DFT results

[r²SCAN+rVV10] PbY2I2 (space group R-3m, No. 166): mean Pb Bader volume = 43.8 Å³, mean Y Bader volume = 17.2 Å³, mean I Bader volume = 49.1 Å³
[r²SCAN] Bi2O3 (space group Fdd2, No. 43) (remark: doubtful: it relaxed to a cell whose proportions differ from the given one's by over 8%): lowest zone-center optical phonon frequency (negative if imaginary) = 14.44 1/cm, direction-averaged optical dielectric constant = 3.968, orientationally averaged refractive index in the long-wavelength limit = 1.992; vs observed: Bi2O3 (α (bismite), P21/c): refractive index 2.42 (at 589 nm)
[r²SCAN+rVV10 with HSE06 band edges] In2TeSe4 (space group I4/m, No. 87), interstitial In, defect formation energy minimized over growth conditions: defect formation energy at the valence band maximum (q = +1) = 0.58 eV, defect formation energy at the valence band maximum (q = -1) = 4.79 eV
[r²SCAN+rVV10] Ca3GeBr2 (space group Immm, No. 71): n-type DOS effective mass = 0.45 m_e, CB effective density of states at 300 K = 7.5e+18 cm^-3, energy difference between the first and second conduction bands = 0.72 eV, effective mass (holes) = 0.44 m_e, hole density-of-states effective mass = 0.75 m_e, effective density of states in the valence band at 300 K = 1.6e+19 cm^-3
[evGW@r²SCAN] coesite (SiO2), +1.6% isotropic strain within the (010) plane: computed energy band gap = 9.52 eV; vs observed: unstrained SiO2 (phase not stated): band gap 9.0 eV (indirect)
[r²SCAN] Ba6Mg12Bi11Sb (space group P31m, No. 157), (11-23) face: surface energy = 0.47 J/m^2
[r²SCAN+rVV10] La5GaTe8 (space group I-4): incompressibility = 50 GPa
[r²SCAN+rVV10] Rb2Se3 (space group Cmc21, No. 36): mean atomic volume = 33.0 A^3/atom; vs observed: volume 34.02 Å³/atom (diffraction)
[r²SCAN] Zr10GeSb6 (space group P-31m, No. 162): intensity reflection coefficient at 450 nm = 45 %, intensity reflection coefficient at 550 nm = 48 %, intensity reflection coefficient at 633 nm = 52 %, intensity reflection coefficient at 650 nm = 53 %
[r²SCAN] La7Be3B39 (space group R3, No. 146): shear modulus = 123 GPa, tensile modulus = 297 GPa
[r²SCAN+SOC] Ni4PtCu4 (space group I4/mmm, No. 139): m_orb(Ni) for M ∥ a = 0.033 μB, Ni orbital magnetic moment (spin quantization axis along c) = 0.047 μB
[r²SCAN+rVV10 with HSE06 band edges] Ti(0001)–1L-MoSe2 interface (remark: this method failed a lab check: a barrier's change between two contacts, against spectra): n-type barrier height = 0.753 eV, p-type barrier height = 1.052 eV
[r²SCAN+rVV10] Au2InSbSe4 (space group P1), at 300 K: phonon frequency at which cumulative κ_lat reaches 50% of the total = 16 1/cm, phonon frequency at which cumulative κ_lat reaches 90% of the total = 62 1/cm
[r²SCAN+rVV10] SnBi2Te (space group P4/nmm): intensity reflection coefficient at 450 nm = 78 %, intensity reflection coefficient at 550 nm = 78 %, intensity reflection coefficient at 633 nm = 80 %, intensity reflection coefficient at 650 nm = 80 %
[r²SCAN] LaCu3Zn2 (space group P6/mmm, No. 191): lanthanum electric field gradient (V_zz) = 3.77 ×10²¹ V/m², asymmetry parameter η of the La EFG tensor = 0.00, abs(C_Q) for La = 18.8 MHz, maximum lanthanum nuclear quadrupole resonance (NQR) frequency = 4.02 MHz, copper electric field gradient (V_zz) = 2.08 ×10²¹ V/m², asymmetry parameter η of the Cu EFG tensor = 0.40
[r²SCAN] La2Pt4GaSb3 (space group P-4m2, No. 115): mean Bader effective charge Q_B of La = 1.64 e, mean Bader effective charge Q_B of Pt = -1.16 e, mean Bader effective charge Q_B of Ga = 0.44 e, mean Bader effective charge Q_B of Sb = 0.31 e
[r²SCAN] Zr6PdSn (space group P3, No. 143): DOS within ~0.4 eV of E_F = 0.908 states/eV per atom
[G0W0@r²SCAN] LiMg2Ag2 (space group Cmcm, No. 63): G0W0 quasiparticle lifetime of electrons 2 eV above the Fermi level = 9.3 fs, G0W0 electron inelastic scattering length at 2 eV = 7.9 nm, G0W0 electron inelastic scattering length at 5 eV = 2.05 nm, G0W0 hole lifetime at 2 eV = 5.5 fs, hole IMFP at 2 eV (G0W0) = 5.2 nm
[r²SCAN+SOC] Bi2ZnO4 (space group C2/m, No. 12), electrons in the conduction band: Seebeck coefficient (1e+18 cm⁻³ doping, 600 K) = -558 μV/K, Seebeck coefficient (1e+19 cm⁻³ doping, 600 K) = -361 μV/K, Seebeck coefficient (1e+20 cm⁻³ doping, 600 K) = -177 μV/K, Seebeck coefficient (1e+21 cm⁻³ doping, 600 K) = -56 μV/K
[HSE06] Zn4VPN6 (space group Cm, No. 8): computed energy band gap = 2.54 eV
[r²SCAN] BaZrSi2O7 (space group C2, No. 5): number of 5p electrons per barium atom in filled states = 5.9, VBM-referenced center of mass of the occupied Ba 5p partial DOS = -9.83 eV, number of 4d electrons per zirconium atom in filled states = 1.7, VBM-referenced center of mass of the occupied Zr 4d partial DOS = -3.25 eV, number of 3p electrons per silicon atom in filled states = 0.9, VBM-referenced center of mass of the occupied Si 3p partial DOS = -4.01 eV
[r²SCAN] Ti3Si (space group P63/mmc, No. 194): DOS at the Fermi level = 0.82 per eV per atom
[r²SCAN] ZrTi2PdN (space group P4/mmm, No. 123): shear modulus = 92.1 GPa, tensile modulus = 237 GPa, Poisson coefficient = 0.29, ρ = 6.84 g/cm^3, B = 184 GPa, universal anisotropy factor A_U = 0.32
[r²SCAN] LaCu5 (space group F-43m) (remark: metallic, and in good metals electrons carry most of the heat): Wiedemann–Franz electronic thermal conductivity at 300 K = 25 W/(m K), Pugh's ductility index (B/G) = 4.07, longitudinal speed of sound = 4.12 km/s, transverse elastic wave velocity v_t = 1.77 km/s, average sound velocity = 2.00 km/s, Debye temperature T_D = 241 K, κ_ph,min = 0.69 W/(m K); vs observed: LaCu5 (Haucke compound, P6/mmm): Debye temperature 258.9 K (polycrystal, calorimetric, low-temperature calorimetry)
[r²SCAN+rVV10] RbYTe2 (space group P63/mmc, No. 194): effective hole mass parallel to the ab plane = 0.43 m_e, effective mass of holes in the c direction = 31 m_e
[HSE06] a-O66.67Hf16.67Si16.67, Ta substituting for Hf, avg. over sites (remark: this method missed its lab check; a learned potential made the glass): vertical CTL (0 → +1) vs. VBM = 3.03 eV, E_C − E_t, vertical transition 0 → +1 = 2.91 eV, vertical CTL (-1 → 0) vs. VBM = 3.29 eV, E_C − E_t, vertical transition -1 → 0 = 2.65 eV
[r²SCAN] BaNb4O5F (space group P4/mmm): incompressibility = 180 GPa
[r²SCAN] ThSi2-type YSi2 (space group I41/amd), dilute Mg solute (remark: it replaces Si): solution enthalpy at the solid solubility limit = 0.55 eV, volume change of the host lattice = 8.1 Å³ per solute atom, vacancy–solute binding energy at the most strongly binding neighbor site = 0.21 eV
[r²SCAN+rVV10] SrAm2Se4 (space group I-42d): number of 6d electrons per americium atom in filled states = 2.0, number of 5f electrons per americium atom in filled states = 6.5, occupied Am 5f band center relative to the Fermi level = -0.74 eV, number of 4p electrons per selenium atom in filled states = 4.6, occupied Se 4p band center relative to the Fermi level = -2.41 eV
[r²SCAN] MgAl5 (space group P63/mmc): avg. imaginary dielectric constant from band-to-band transitions (800–2500 nm) = 111.2, volume-normalized absorption cross-section of a small spherical particle in water, averaged over λ = 700–1350 nm = 0.7 μm² per μm³, volume-normalized absorption cross-section of a small spherical particle in water, averaged over λ = 400–700 nm = 2.9 μm² per μm³
[r²SCAN+rVV10] Li2BaMg3 (space group P6/mmm, No. 191): mean atomic volume = 28.1 A^3/atom
[r²SCAN] CaCuAlGe2 (space group I-4m2, No. 119): calcium electric field gradient (V_zz) = 0.40 ×10²¹ V/m², asymmetry parameter η of the Ca EFG tensor = 0.00, abs(C_Q) for Ca = 0.398 MHz, maximum calcium nuclear quadrupole resonance (NQR) frequency = 0.085 MHz, copper electric field gradient (V_zz) = -1.36 ×10²¹ V/m², asymmetry parameter η of the Cu EFG tensor = 0.00